Simulation summary

wittichenite BiCu3S3 by SCAN -> cell length a 6.735 Å, b 7.516 Å, c 10.475 Å [measured: a = 6.706 Å (300 K, powder XRD, on the paper's own axes)]
CuAuAl2Te4 in I-4, no. 82, at 2 GPa by DFT-HSE06 -> cell length a 6.087 Å, c 11.98 Å, calculated density 6.169 g cm⁻³, average nearest-neighbor distance ⟨dNN⟩ 2.598 Å, average Te-site bond length (4 nearest neighbors) 2.623 Å
ordered In0.5Ga0.5S0.5Se0.5 in Pmn2_1, no. 31 by DFT-PBEsol -> cell length a 3.865 Å, b 4.501 Å, c 10.38 Å, calculated density 5.437 g cm⁻³, average nearest-neighbor distance ⟨dNN⟩ 2.455 Å, minimum distance between any two atoms 2.411 Å
TaRh2Al in P4/mmm, no. 123, uniaxial strain ∥ [110]: -3% by DFT-r2SCAN -> cell length a 2.860 Å, c 6.983 Å, calculated density 12.04 g cm⁻³, average nearest-neighbor distance ⟨dNN⟩ 2.586 Å, min. Rh–1NN distance 2.531 Å, maximum first-shell bond length around rhodium 3.154 Å